Computed values

We ran r2SCAN+rVV10 shifted to the HSE06 gap on Na3Pm2AcSe6 (sodium promethium actinium selenide) in C2/m (remark: 4f levels left out) and found that its direct absorption onset at α = 1 μm⁻¹ is 3.36 eV, its calculated onset energy in excess of the band gap Eg is 0.65 eV, its direct absorption onset at α = 10 μm⁻¹ is 3.45 eV, its α at 589 nm (direct transitions only) is 0.00 per μm and its theoretical maximum power conversion efficiency of a 0.5 μm thick solar cell from direct absorption is 1.8 %. When Mo4SiC2P in P-6m2 is calculated with v2-sregTM, the density of states N(E) averaged over approximately EF ± 0.2 eV is 0.636 states/eV per atom. We ran r2SCAN meta-GGA on intermetallic SrMgIn6 in Amm2 and found that its N_4d(EF) of Sr in states/(eV·Sr atom) is 0.54, its N_5s(EF) of In in states/(eV·In atom) is 0.081 and its N_5p(EF) of In in states/(eV·In atom) is 0.42. We ran OFR2 on In2SbAs in P4/mmm (1 + 1 superlattice) and found that its density of states N(E) averaged over approximately EF ± 0.4 eV is 0.549 states/eV per atom. We ran HSE06 hybrid DFT on the (100) surface of SrSe2O5 in P-1 (ending in O over O and 2 Se, from the bulk band edges) and found that its surface ionisation energy is 7.47 eV. When intermetallic Ni2AuZn3 in P4/mmm is calculated with r2SCAN meta-GGA, the shear modulus is 40.7 GPa, the Young's modulus is 112 GPa, the Poisson coefficient is 0.38, the ρ is 10.9 g/cm3, the bulk modulus B is 152 GPa and the universal elastic anisotropy index is 2.2. When Ag3VSe4 (silver vanadium selenide) in P-43m is calculated with r2SCAN+rVV10 and r2SCAN, the most intense Raman peak is 186 cm^-1, the percent area of the most intense Raman band is 40, the scattering efficiency of the strongest Raman line is 3100 ×10⁻⁹ per cm per sr, the differential Raman cross section per unit volume summed over all lines is 7800 ×10⁻⁹ per cm per sr and the average electronic dielectric constant is 6.24. In the lab, Cs2LiVO4 (Cmc21) shows an optical gap of 3.7 eV (at an unstated temperature, by diffuse reflectance, on a polycrystalline sample). We ran HSE06 hybrid DFT on Cs2LiVO4 in Cmc21 and found that its calculated direct band gap is 5.70 eV and its calculated fundamental gap including spin–orbit effects is 5.63 eV. When Be2C (beryllium carbide) in Fm-3m is calculated with r2SCAN meta-GGA, the isochoric specific heat capacity (298 K) is 1.25 kJ/(kg K). We ran r2SCAN meta-GGA on Nb2FeP in P21/m and found that its average Bader volume of Nb is 14.2 Å^3, its average Bader volume of Fe is 13.7 Å^3 and its average Bader volume of P is 16.9 Å^3. We ran r2SCAN+SOC on intermetallic Nb4Al3Mo2 in P-3m1 and found that its E_f is -0.15 eV/atom. We ran r2SCAN with spin–orbit coupling on ScFe2BC in Cmcm and found that its magnetocrystalline anisotropy energy per unit volume is 0.83 MJ/m³ and its magneto-crystalline anisotropy energy E_MCA is 0.14 meV per magnetic atom. We ran r2SCAN+rVV10 with HSE06 band edges on a K-on-Ba substitution (K_{Ba}) in Ba2CaAl2As4 (barium calcium aluminum arsenide) in C2/m (under the most favorable growth conditions for the defect) and found that its defect formation energy at the valence band maximum (q = 0) is 0.32 eV and its defect formation energy at the valence band maximum (q = -1) is 0.36 eV. When intermetallic Mg3Pd4Al2 in P-3m1 is calculated with r2SCAN meta-GGA, the E_f is -0.73 eV/atom. We ran r2SCAN meta-GGA on intermetallic Ca2AuGa7 in P-4m2 and found that its average volume per atom is 19.7 Å³ per atom. When K3PaGe2Se6 in C2/m is calculated with r2SCAN+rVV10, the energy above the ground-state hull is 31 meV atom⁻¹, the crystal binding energy relative to isolated atoms is 3.97 eV/atom, the ρ is 4.80 g/cm3 and the SOC-corrected formation energy is -1.143 eV/atom.